RbGeBr<sub>3</sub> (space group No. 33) / r²SCAN+rVV10 / isochoric heat capacity (50 K) 78.5 J/(mol K) / isochoric heat capacity (100 K) 106.5 J/(mol K) / isochoric heat capacity (200 K) 119.5 J/(mol K) / isochoric heat capacity (298 K) 122.0 J/(mol K) / isochoric heat capacity (600 K) 124.0 J/(mol K) / isochoric heat capacity (1000 K) 124.5 J/(mol K)
YPd<sub>2</sub>Sn (space group No. 225) / r²SCAN / isochoric heat capacity (50 K) 54.0 J/(mol K) / isochoric heat capacity (100 K) 82.0 J/(mol K) / isochoric heat capacity (200 K) 94.8 J/(mol K) / isochoric heat capacity (298 K) 97.6 J/(mol K) / isochoric heat capacity (600 K) 99.2 J/(mol K) / isochoric heat capacity (1000 K) 99.6 J/(mol K)
In<sub>2</sub>S<sub>3</sub> (space group No. 148) / r²SCAN / isochoric heat capacity (50 K) 34.5 J/(mol K) / isochoric heat capacity (100 K) 73.0 J/(mol K) / isochoric heat capacity (200 K) 105.5 J/(mol K) / isochoric heat capacity (298 K) 115.5 J/(mol K) / isochoric heat capacity (600 K) 122.5 J/(mol K) / isochoric heat capacity (1000 K) 124.0 J/(mol K); vs measured: In2S3 (I41/amd): heat capacity = 118 J/(mol K) (298.15 K, evaluated compilation)
Cu2ZnSiSeS3 (space group Cm) / r²SCAN / isochoric heat capacity (50 K) 50.4 J/(mol K) / isochoric heat capacity (100 K) 103.2 J/(mol K) / isochoric heat capacity (200 K) 157.6 J/(mol K) / isochoric heat capacity (298 K) 177.6 J/(mol K) / isochoric heat capacity (600 K) 193.6 J/(mol K) / isochoric heat capacity (1000 K) 197.6 J/(mol K)